Calculated properties

- A15 Nb3Au(100)/monoclinic Bi2O3(010): r2SCAN+rVV10 minimum distance across the interface d_min 1.91 angstrom, interface dipole barrier 1.03 eV
- xenotime-type lutetium arsenate: r2SCAN meta-GGA magnitude of e²qQ/h at the As site 26.9 MHz, highest As NQR frequency 13.4 MHz, O-site V_zz 12.8 ×10²¹ V/m², EFG asymmetry parameter η at the O site 0.13, magnitude of e²qQ/h at the O site 7.91 MHz, highest O NQR frequency 2.37 MHz
- Bi2BaO5(100) surface (space group Cmcm), top layer Bi2BaO5, then Bi2BaO5: r2SCAN meta-GGA azimuthally averaged tensile surface stress 0.9 N/m
- Al3AuNi2Zr3 (space group P-62m): r2SCAN meta-GGA bulk modulus 144 GPa
- CuAu(101) deposited on diamond-structured C(111): r2SCAN+rVV10 separation between the metal and substrate slabs 2.21 angstrom
- TlCu(CO3)(OH) (space group P63/m): r2SCAN+rVV10 1D u_rms(Tl) at 0 K 0.043 angstrom, 1D u_rms(Cu) at 0 K 0.046 angstrom, 1D u_rms(H) at 0 K 0.148 angstrom, 1D u_rms(C) at 0 K 0.055 angstrom, 1D u_rms(O) at 0 K 0.066 angstrom
- AgBi3S5 (space group C2/m), +3% biaxial strain in the (100) plane: DFT (PBEsol) (remark: doubtful: the gap is so narrow that the bands may be inverted) orientationally averaged effective hole mass (harmonic average) 1.031 m0
- Pt3Ni5 (space group I-4m2): MACE-MPA-0 (machine-learned potential) elastic modulus C44 110.4 GPa, polycrystalline Poisson's ratio ν (Hill average) 0.329, longitudinal wave velocity of the polycrystalline aggregate 4.829 km/s, speed of sound (shear waves, polycrystal) 2.440 km/s, Debye temperature from elastic wave velocities 347.6 K
- Be2NaKF6 (space group C2/c): r2SCAN meta-GGA magnitude of e²qQ/h at the Na site 2.79 MHz, highest Na NQR frequency 1.40 MHz, Be-site V_zz -0.43 ×10²¹ V/m², EFG asymmetry parameter η at the Be site 0.57, magnitude of e²qQ/h at the Be site 0.544 MHz, highest Be NQR frequency 0.287 MHz
- CaCuAu4 (space group C2/m): r2SCAN meta-GGA magnitude of e²qQ/h at the Cu site 8.87 MHz, highest Cu NQR frequency 4.44 MHz
- KZn2BO3Br2 (space group R32), conduction electrons: r2SCAN+SOC S (300 K, doping 1e+18 cm⁻³) -389 μV/K, S (300 K, doping 1e+19 cm⁻³) -200 μV/K, S (300 K, doping 1e+20 cm⁻³) -62 μV/K
- GaZrMg (space group I4/mmm): r2SCAN meta-GGA Zr–Ga nearest-neighbor distance 2.75 angstrom, d_NN(Mg–Mg) 2.82 angstrom
- B2AsP (space group Pmn21): G0W0 from r2SCAN (with r2SCAN's spin-orbit coupling added) calculated min. direct gap (G0W0, incl. SOC) 2.10 eV, calculated energy of the minimum direct gap above E_g in G₀W₀ with SO coupling 0.15 eV
- Heusler Ni2MnSn (space group Fm-3m): r2SCAN meta-GGA magnetic moment per atom 1.10 μB/atom; vs expt.: saturation moment per atom = 1 μB (L2_1 Heusler, 3 K, SQUID M(H) extrapolated from 7 T)
- Bi2AlRb3 (space group Ibam): r2SCAN+rVV10 Rb 4p orbital occupancy per atom 6.0, Rb 4p-band center vs. VBM (occupied states) -12.35 eV, Al 3p orbital occupancy per atom 1.9, Bi 6s orbital occupancy per atom 1.7, Bi 6s-band center vs. VBM (occupied states) -9.99 eV, Bi 6p orbital occupancy per atom 4.2
- Si3B4 (space group Pm): r2SCAN meta-GGA mean atomic volume 12.9 Å³/atom
- BaSbF6 (space group C2/m): r2SCAN meta-GGA electron effective mass in a direction tilted 8 degrees from the a axis 22 m0, electron effective mass m_e* along the b direction 22 m0, m_e* at 8° from the ab-plane normal 23 m0
- RbSCN (space group Pnma): r2SCAN+rVV10 calculated smallest valence-to-conduction band separation at the same k-point 4.50 eV
- Ga4RhNiSr2 (space group Amm2): r2SCAN meta-GGA spectral reflectance R(λ) at 450 nm 37 %, spectral reflectance R(λ) at 550 nm 50 %, spectral reflectance R(λ) at 633 nm 60 %, spectral reflectance R(λ) at 650 nm 62 %
- P4/mmm MnIr(112) on P-4m2 HgCdTe2(112) [zincblende (110)]: r2SCAN+rVV10 (remark: this method failed a lab check: work of separation) work of separation 1.92 J m-2
- NiCu4 (space group R-3m): r2SCAN meta-GGA unscreened free-electron (Drude) plasma energy 7.29 eV, lowest of the three principal unscreened plasma energies 6.87 eV, lowest plasmon frequency 10.56 eV, plasmonic figure of merit −ε′/ε″ at 633 nm 0.84, solar absorptance α_s (opaque) 26 %, visible light transmittance of a 10 nm film 30 %
- BaSF6 (space group C2): HSE12s strong-absorption onset (α = 10 μm⁻¹) 6.353 eV, R(589 nm) 5.138 %, refractive index at a wavelength of 589 nm 1.586, optical constant k at λ = 589 nm 0.000, refractive index at a wavelength of 193 nm 2.416, optical constant k at λ = 193 nm 0.318
- YCe3Cs4S8 (space group R-3m): r2SCAN+rVV10 magnetic moment per atom 0.06 μB/atom
- Cu2SiSe3 (space group Cc), substitutional N impurity at the Se site (N_Se), Wyckoff site 4a, x = 0.39, y = 0.08, z = 0.14: HSE06 hybrid DFT acceptor ionization energy (0/1-) 0.05 eV, (0/1-) defect level below the bottom of the conduction band 1.35 eV
- Mn2NbO7P (space group Cm): r2SCAN+U (remark: without LO-TO splitting) maximum zone-center phonon frequency (no LO-TO splitting) 1043 1/cm
- InRhHf (space group P-62m): r2SCAN meta-GGA Hf-site V_zz 7.38 ×10²¹ V/m², EFG asymmetry parameter η at the Hf site 0.87, magnitude of e²qQ/h at the Hf site 602 MHz, highest Hf NQR frequency 118 MHz, In-site V_zz 10.5 ×10²¹ V/m², EFG asymmetry parameter η at the In site 0.16
- NiRu2Ga3 (space group Cmmm), (110) surface, ending in half a plane of Ni over Ga: r2SCAN meta-GGA work function 4.38 eV
- Bi2Au3K2Cs (space group R-3m): r2SCAN+rVV10 Bi 6s orbital occupancy per atom 1.8, Bi 6s-band center vs. VBM (occupied states) -10.47 eV, Bi 6p orbital occupancy per atom 4.1, Bi 6p-band center vs. VBM (occupied states) -1.70 eV
- FrGeAt3 (space group R3m): r2SCAN+rVV10 electron band mass 0.23 m0
- β-AlInxGa1−xO3 (x = 0.25)–β-(AlxGa1−x)2O3 (x = 0.625) heterointerface on a (010) β-Ga2O3 substrate: a dielectric-dependent hybrid+SOC CBO (second layer − the first layer) 0.655 eV, calculated energy gap of the first layer 5.733 eV, calculated energy gap of the second layer 6.367 eV
- gallium nitride, vacancy–B complex (V_Ga–B_Ga): HSE06 hybrid DFT (remark: B_Ga–v_Ga(+2) can rearrange into a lower defect; the host may rearrange around B_Ga–v_Ga(+2); B_Ga–v_Ga can rearrange into a lower defect; shallow levels aren't counted) max. stable charge state 2 e
- Rh4Mg3Lu (space group R-3m): r2SCAN meta-GGA unscreened free-electron (Drude) plasma energy 5.64 eV, lowest of the three principal unscreened plasma energies 5.37 eV, lowest plasmon frequency 13.74 eV, plasmonic figure of merit −ε′/ε″ at 633 nm 0.44, solar absorptance α_s (opaque) 37 %, visible light transmittance of a 10 nm film 32 %